compound & space group & system & functional & result & measured \\
\hline
rhombohedral MoS2 & - & - & DFT-HSE06 & computed band gap 1.42 eV & - \\
cubic C & No. 227 & +1% biaxial strain parallel to (001) & SCC-DFTB (tight binding) & volume 5.7 Å³ per atom & unstrained C (Fd-3m): volume = 5.67 Å³/atom (293 K, diffraction) \\
CdSb2Po2Br4 & P3m1 & - & HSE06+D3 & computed least direct gap 1.06 eV; density 6.45 g/cm³; energy above competing phases 33 meV/atom & - \\
monoclinic Ni2VO4 (nickel vanadium oxide) & No. 10 & - & r²SCAN+rVV10 & formation energy -1.70 eV per atom & - \\
KBO2 & Pnma & - & DFT-r2SCAN & density 2.37 g/cm³; energy above competing phases 49 meV/atom; cohesive energy 5.60 eV/atom & KBO2 (R-3c): density = 2.3 g/cm³ (298 K) \\
PbPdBr6 & P42/m & - & DFT-HSE06 & computed least direct gap 1.70 eV & - \\
Cs4ZnGe3Cl12 & R3m & - & r²SCAN+rVV10 & density 3.50 g/cm³; energy above competing phases 16 meV/atom; cohesive energy 3.28 eV/atom & - \\
beryllium in Al26Ga10N36 & - & - & HSE06 with charge correction, and PBE+U band edges corrected to HSE06 & level above the valence edge 0.9090 eV; luminescence energy 2.84 eV & - \\